Calculated properties

Task: estimate the r2SCAN with HSE06 band edges result for H at an interstitial site (H_i) in orthorhombic LaMg2NbN4 in Pmn21, no. 31 (optimal growth conditions for forming the defect).
Answer: defect formation energy at mid-gap 0.86 eV

Q: What does PBEsol give for a P-for-Te substitution (P_Te) in monoclinic Cd4S3Te in Cm, no. 8 (1/4 substitution)?
A: The computed E_LUMO − E_HOMO is 0.000 eV.

Q: What does HSE06+BSE give for Ba2HfZrO6 in P4/mmm (-2.4% biaxial strain in the (001) plane)?
A: The BSE refractive index at 589 nm is 2.227.

Task: estimate the Boltzmann equation in the hybrid HSE06 result for half-Heusler YNiSb (temperature: 300).
Answer: orientationally averaged κ_ph at T = 300 K from the BTE with HSE06 force constants 10.01 W/mK, lattice thermal conductivity along the least conductive direction at 300 K (BTE, HSE06) 10.01 W/mK, κ_L,max/κ_L,min at 300 K (HSE06, BTE) 1.00, avg. phonon linewidth/frequency (300 K, BTE, HSE06) 0.67 % and proportion of lattice thermal conductivity due to interband phonon tunnelling at 300 K (Boltzmann transport, HSE06) 0.79 %
When it is measured, the thermal conductivity is 2.3 W/(m K) (300 K, lattice part).